{"compound": "rhombohedral bismuth telluride", "space_group": "R-3m", "method": "r2SCAN+D4", "V/N [Å³/atom]": 35.4, "lab value": "volume = 33.95 Å³/atom (diffraction)"}